First-principles data

Calculations on a niobium atom occupying a titanium lattice site in SrTiSiO5 in C2/c with r2SCAN with HSE06 band edges (remark: further charges may be stable) yield a transition level ε(+1/0) measured from the VBM of 3.59 eV.
Calculations on PbHg3CdZn4Sn3O16 in P2 with derived from HSE06 and from an estimate of the branch point (r2SCAN) yield a shifted branch-point energy relative to the conduction band minimum of 1.090 eV.
Calculations on Ba5Mn3O12Cl apatite with HSE06 yield a calculated lowest direct bandgap of 3.60 eV.
Calculations on ZnBe4O5 in P2_1 (bands: hse06, direction: fastest, kelvin: 600, field: 100, length: 50) with ensemble Monte Carlo (on r2SCAN's valleys corrected by HSE06) yield a peak drift velocity vp of electrons at 600 K of 1.84 10⁷ cm/s, a field required for 90% of maximum electron velocity at 600 K of 1100 kV/cm, a threshold field Eth for peak electron velocity at 600 K of 1600 kV/cm, a percentage fall in electron velocity from its maximum on doubling the field at 600 K of 26 %, a v_drift (electrons, F = 100 kV/cm, T = 600 K) of 0.37 10⁷ cm/s and a mean electron energy ⟨E⟩ (F = 100 kV/cm, T = 600 K) of 0.084 eV.
With r2SCAN+rVV10 shifted to the HSE06 gap, we obtain for C32H34Cl4O6W2 in P-1 a principal refractive index at 589 nm (axis close to the bc-plane normal) of 1.82, a refractive index at 43° from [001] at a wavelength of 589 nm of 1.92 and a refractive index at 589 nm in a direction 41° from the b axis of 2.24.
With PET-OMAD-S (machine-learned potential), we obtain for the neutral nitrogen interstitial in Y6PSe3S2 in C2/m (36-atom supercell, referenced to the pure elements) a formation energy E_f of 0.12 eV.
Calculations on electrons in AgGaGeSe4 in I-4 with r2SCAN with spin–orbit coupling yield a highest power factor normalised by the relaxation time at 300 K of 8.9 ×10¹⁰ W/(m K² s), a highest power factor normalised by the relaxation time at 600 K of 21 ×10¹⁰ W/(m K² s) and a highest power factor normalised by the relaxation time at 900 K of 29 ×10¹⁰ W/(m K² s).
Calculations on Rb6PuO6 in R-3 with r2SCAN+U yield a magnetic moment of 0.15 μ_B/atom.
Calculations on PbAs2O4 in P21/c with r2SCAN yield a dNN(As–O) of 1.74 Å and a dNN(Pb–O) of 2.26 Å.
Calculations on Ba2(BO3)Br in P-3m1 (at 300 K) with r2SCAN yield a median free path of the heat carriers of 24 nm, a v_median of heat-carrying phonons of 1.9 km s⁻¹ and a median heat-carrier lifetime of 10 ps.
With HSE06, we obtain for the (100) face of molybdenyl nitrate (MoO2(NO3)2) in P2_1/c (O-terminated, with ON beneath, from the bulk band edges) a valence band maximum below the vacuum level of 9.57 eV.
Calculations on CuAl2CrTi2S8 in Cm (at T = 300 K) with r2SCAN yield a median free path of the heat carriers of 140 nm, a v_median of heat-carrying phonons of 3.6 km s⁻¹ and a median heat-carrier lifetime of 33 ps.
With r2SCAN, we obtain for Fe4ZnN in C2/c a cell volume per atom of 11.2 Å3/atom.
Calculations on YCu2Al9 in I41/amd with r2SCAN yield an average Bader volume per Y atom of 17.2 Å³, an average Bader volume per Cu atom of 21.1 Å³ and an average Bader volume per Al atom of 15.2 Å³.
With r2SCAN+rVV10, we obtain for Sb2As in C2/m a width of the hyperbolic region of 0.00 eV and a mean interband ε″ (800–2500 nm) of 55.
With r2SCAN, against HSE06's band edges, we obtain for interstitial F in MgSiO3 in Pbcn an acceptor CTL w.r.t. VBM of 2.11 eV and a min(ET − EV, EC − ET) for the deepest defect level of 2.11 eV.
Calculations on In2Ga2As3Sb in Fmm2 with r2SCAN+D3(BJ) (remark: doubtful: the gap is so narrow that the bands may be crossed or inverted) yield a calculated energy gap of 0.10 eV.
With HSE06 with spin–orbit coupling, we obtain for free carriers (electrons) in thallium fluoride (TlF) in Pbcm a Seebeck coefficient (1e+18 cm⁻³ doping, 900 K) of -640 uV/K, a Seebeck coefficient (1e+19 cm⁻³ doping, 900 K) of -442 uV/K, a Seebeck coefficient (1e+20 cm⁻³ doping, 900 K) of -249 uV/K and a Seebeck coefficient (1e+21 cm⁻³ doping, 900 K) of -89 uV/K.
Calculations on the InAs(110)/AlInAs2(100) [zincblende (110)] heterojunction with r2SCAN+rVV10 with HSE06 band edges (remark: not checked against measurements) yield a VBM of InAs relative to AlInAs2 of 0.21 eV and a CBM of InAs relative to AlInAs2 of -0.90 eV.
Calculations on FePdGa2 in P4/mmm with r2SCAN yield a small-sphere absorption in water over the 400–700 nm range of 15 μm²/μm³ and a small-sphere absorption in water over the 700–1350 nm range of 4.8 μm²/μm³.
Calculations on lithium digermanate (Li2Ge2O5) in Ccc2 with HSE06 yield a calculated energy gap of 5.35 eV.
Calculations on CrMo3Ru2 in R-3m ((11-20) plane strained biaxially by +2.4%, remaining dimensions unchanged) with HISS (remark: doubtful) yield a density of electronic states g(E) within roughly 0.2 eV on either side of the Fermi level of 0.537 states/eV per atom.
With the study of adsorption in HSE06+D4 (starting from r2SCAN's structures), we obtain for the (100) face of Cu2WO4 in C2 a HSE06-D4 adsorption energy of CO of -1.23 eV, a HSE06-D4 adsorption energy of H2O of -0.64 eV and an adsorption energy of CO relative to that of H2O at the HSE06-D4 level of -0.59 eV.
With rVV10, we obtain for SnPO3F in P21/c a cell volume per atom of 15.0 Å3/atom. Experimentally, it has a volume of 14.88 Å³/atom (diffraction).
Calculations on a neutral germanium antisite on the silicon site (next to 4 Ge) in ordered Ge0.6Si0.4 in C2/c (Ge-rich limit, 50-atom supercell) with LDA (remark: doubtful: it includes the strain energy of another functional's geometry) yield a formation energy E_f of -0.02 eV.
Calculations on Ruddlesden-Popper K3Ni2F7 (at T = 300 K) with r2SCAN+U yield a median group velocity of heat-carrying phonons along the direction of lowest thermal conductivity of 2.1 km s⁻¹ and a median relaxation time of heat-carrying phonons along the lowest-κ direction of 8.9 ps.
Calculations on MgMn3Cl8 in R-3m with r2SCAN+U+rVV10 yield an average electron effective mass of 2.60 m_e.
Calculations on Ba6PuO8 in Fm-3m with r2SCAN yield a magnetic moment of 0.00 μ_B/atom.
With r2SCAN+rVV10, we obtain for amorphous Hf59Si41 oxide (remark: a learned potential made the glass) a ρ of 6.307 g/cm3, a Young's modulus of elasticity of 104.160 GPa, a mean number of nearest neighbours around a cation of 5.296, an average distance between bonded atoms of 1.953 Å and a per-atom formation energy of -3.365 eV atom⁻¹.
With r2SCAN+rVV10, we obtain for a vertical PtSSe/PtSTe heterostructure of monolayers an interface binding energy of 14.8 meV/Å², an interlayer distance of 3.70 Å and an interlayer dipole step of 0.151 eV.
With r2SCAN+rVV10, we obtain for C10H16CuIN4S2 in C2/c a cell volume per atom of 11.1 Å3/atom.
Calculations on a lanthanum atom occupying a germanium lattice site in ordered GeSe0.75S0.25 in P-1 (Wyckoff 2i, at 0.24 0.87 0.38 in direct coordinates) with HSE06 (remark: further charges may be stable) yield a transition level ε(+1/0) measured from the VBM of 1.45 eV and a donor ionization energy (+1/0) of 0.01 eV.